According to Boltzmann equation in PET-MAD, on a structure that the potential relaxed and DFT didn't, Be4Te3Se in #215 (temperature: 300) has a MLIP-BTE ⟨κ_lat⟩ at room temperature of 37.78 W/m·K, a BTE-calculated κ_latt in the direction of easiest heat flow at room temperature (ML interatomic potential) of 37.78 W/m·K, a lattice thermal conductivity along the least conductive direction at room temperature (BTE, machine-learned potential) of 37.78 W/m·K, a ratio of largest to smallest principal lattice thermal conductivity at room temperature from the phonon Boltzmann equation with a machine-learnt potential of 1.00, a mean lattice contribution to the thermal conductivity at room temperature with all elements monoisotopic (Boltzmann equation, machine-learnt potential) of 49.12 W/m·K and a mean relative phonon linewidth at room temperature (BTE, machine-learning potential) of 0.40 %. Experimentally, VO2 (P21/c) has a thermal conductivity of 3.5 W/(m K) (polycrystal, 99% dense, 295 K, laser flash). At the Boltzmann equation in PET-OMat, on a structure that the potential relaxed and DFT didn't level, vanadium dioxide in #62 (temperature: 300) shows a MLIP-BTE ⟨κ_lat⟩ at room temperature of 10.99 W/m·K, a BTE-calculated κ_latt in the direction of easiest heat flow at room temperature (ML interatomic potential) of 15.74 W/m·K, a lattice thermal conductivity along the least conductive direction at room temperature (BTE, machine-learned potential) of 7.95 W/m·K, a ratio of largest to smallest principal lattice thermal conductivity at room temperature from the phonon Boltzmann equation with a machine-learnt potential of 1.98, a mean lattice contribution to the thermal conductivity at room temperature with all elements monoisotopic (Boltzmann equation, machine-learnt potential) of 11.00 W/m·K and a mean relative phonon linewidth at room temperature (BTE, machine-learning potential) of 2.78 %. According to Boltzmann equation in PET-MAD, on a structure that the potential relaxed and DFT didn't, YMgIn3SnN6 in P21 (temperature: 300, grain: 50) has a MLIP-BTE ⟨κ_lat⟩ at room temperature of 25.39 W/m·K, a BTE-calculated κ_latt in the direction of easiest heat flow at room temperature (ML interatomic potential) of 28.06 W/m·K, a lattice thermal conductivity along the least conductive direction at room temperature (BTE, machine-learned potential) of 21.36 W/m·K, a ratio of largest to smallest principal lattice thermal conductivity at room temperature from the phonon Boltzmann equation with a machine-learnt potential of 1.31, a mean lattice contribution to the thermal conductivity at room temperature with all elements monoisotopic (Boltzmann equation, machine-learnt potential) of 25.84 W/m·K and a mean relative phonon linewidth at room temperature (BTE, machine-learning potential) of 0.40 %. According to Boltzmann equation in PET-OMat, on a structure that the potential relaxed and DFT didn't, SrCuF4 in #140 (temperature: 300) (remark: without scattering by spins) has a MLIP-BTE ⟨κ_lat⟩ at room temperature of 3.60 W/m·K, a BTE-calculated κ_latt in the direction of easiest heat flow at room temperature (ML interatomic potential) of 3.72 W/m·K, a lattice thermal conductivity along the least conductive direction at room temperature (BTE, machine-learned potential) of 3.55 W/m·K, a ratio of largest to smallest principal lattice thermal conductivity at room temperature from the phonon Boltzmann equation with a machine-learnt potential of 1.05, a mean lattice contribution to the thermal conductivity at room temperature with all elements monoisotopic (Boltzmann equation, machine-learnt potential) of 3.61 W/m·K and a BTE-calculated a-axis lattice thermal conductivity κL at room temperature using a machine learning potential (MLP) of 3.55 W/m·K. At the Boltzmann equation in PET-MAD, on a structure that the potential relaxed and DFT didn't level, MgGaAlSe4 in #82 (temperature: 300) shows a MLIP-BTE ⟨κ_lat⟩ at room temperature of 8.44 W/m·K, a BTE-calculated κ_latt in the direction of easiest heat flow at room temperature (ML interatomic potential) of 10.17 W/m·K, a lattice thermal conductivity along the least conductive direction at room temperature (BTE, machine-learned potential) of 7.57 W/m·K, a ratio of largest to smallest principal lattice thermal conductivity at room temperature from the phonon Boltzmann equation with a machine-learnt potential of 1.34, a mean lattice contribution to the thermal conductivity at room temperature with all elements monoisotopic (Boltzmann equation, machine-learnt potential) of 8.73 W/m·K and a mean relative phonon linewidth at room temperature (BTE, machine-learning potential) of 0.80 %. At the Boltzmann equation in PET-MAD, on a structure that the potential relaxed and DFT didn't level, Hg2CdZnTe4 in #121 (temperature: 300) shows a MLIP-BTE ⟨κ_lat⟩ at room temperature of 1.39 W/m·K, a BTE-calculated κ_latt in the direction of easiest heat flow at room temperature (ML interatomic potential) of 1.50 W/m·K, a lattice thermal conductivity along the least conductive direction at room temperature (BTE, machine-learned potential) of 1.18 W/m·K, a ratio of largest to smallest principal lattice thermal conductivity at room temperature from the phonon Boltzmann equation with a machine-learnt potential of 1.27, a mean lattice contribution to the thermal conductivity at room temperature with all elements monoisotopic (Boltzmann equation, machine-learnt potential) of 1.40 W/m·K and a mean relative phonon linewidth at room temperature (BTE, machine-learning potential) of 4.01 %. At the Boltzmann equation in PET-MAD, on a structure that the potential relaxed and DFT didn't level, Os3Ge4P3 in #229 (temperature: 300) shows a MLIP-BTE ⟨κ_lat⟩ at room temperature of 7.87 W/m·K, a BTE-calculated κ_latt in the direction of easiest heat flow at room temperature (ML interatomic potential) of 7.87 W/m·K, a lattice thermal conductivity along the least conductive direction at room temperature (BTE, machine-learned potential) of 7.87 W/m·K, a ratio of largest to smallest principal lattice thermal conductivity at room temperature from the phonon Boltzmann equation with a machine-learnt potential of 1.00, a mean lattice contribution to the thermal conductivity at room temperature with all elements monoisotopic (Boltzmann equation, machine-learnt potential) of 8.07 W/m·K and a mean relative phonon linewidth at room temperature (BTE, machine-learning potential) of 0.81 %.